First-principles data

crystal	space group	case	theory	result	experiment
Ba$_8$Sb$_5$Cl	I-4	-	DFT-HSE06	theoretical direct gap E$_g$^dir 1.43 eV; theoretical electronic band gap E$_g$ with SOC included 1.25 eV; theoretical direct band gap with SOC 1.25 eV	-
Ra$_2$CoF$_6$	I4/mmm	-	DFT-HSE06	theoretical direct gap E$_g$^dir 5.04 eV; theoretical electronic band gap E$_g$ with SOC included 5.03 eV	-
CsCdAuS2	Cmme	on the r2SCAN+rVV10 structure	DFT-HSE06	theoretical direct gap E$_g$^dir 3.31 eV	-
Cr$_2$Si$_9$C$_9$P$_4$	R3m	-	DFT-HSE06	theoretical direct gap E$_g$^dir 1.06 eV	-
CdInTeI	R3m	-	DFT-HSE06	theoretical direct gap E$_g$^dir 1.88 eV; theoretical electronic band gap E$_g$ with SOC included 1.66 eV	-
rutile TiO2	P42/mnm	-	rev-vdW-DF2	theoretical direct gap E$_g$^dir 1.83 eV	smallest direct gap = 3.2 eV (rutile)
BaBi$_2$S$_4$	P-6	-	DFT-HSE06	theoretical direct gap E$_g$^dir 1.86 eV; theoretical electronic band gap E$_g$ with SOC included 1.29 eV; theoretical direct band gap with SOC 1.31 eV	-
BaCaCoN$_2$	C2/m	-	DFT-HSE06	theoretical direct gap E$_g$^dir 1.62 eV	-
Li$_2$PbGeS$_4$	I-42m	-	DFT-HSE06	theoretical direct gap E$_g$^dir 3.09 eV; theoretical electronic band gap E$_g$ with SOC included 2.14 eV; theoretical direct band gap with SOC 2.19 eV	band gap = 2.41 eV
Ba$_2$(C$_2$O$_4$)$_2$·7H$_2$O	C2/c	-	r2SCAN+rVV10	theoretical direct gap E$_g$^dir 4.11 eV	-
TlGeBrF$_6$	P1	-	DFT-HSE06	theoretical direct gap E$_g$^dir 2.22 eV; theoretical electronic band gap E$_g$ with SOC included 2.12 eV; theoretical direct band gap with SOC 2.21 eV	-
CaGdO(BO$_3$)	Pnma	-	DFT-HSE06	theoretical direct gap E$_g$^dir 5.82 eV	-
Li4PtSiO6	C2	-	DFT-HSE06	theoretical direct gap E$_g$^dir 4.57 eV; theoretical electronic band gap E$_g$ with SOC included 4.33 eV; theoretical direct band gap with SOC 4.44 eV	-
Sr$_4$Ga$_8$Ge$_{15}$	I-42m	-	DFT-HSE06	theoretical direct gap E$_g$^dir 0.55 eV	-
Rb$_2$MoSe$_2$S	C2/m	-	DFT-HSE06	theoretical direct gap E$_g$^dir 1.28 eV	-
CoPa$_2$MoO$_8$	I-4	-	DFT-HSE06	theoretical direct gap E$_g$^dir 3.00 eV	-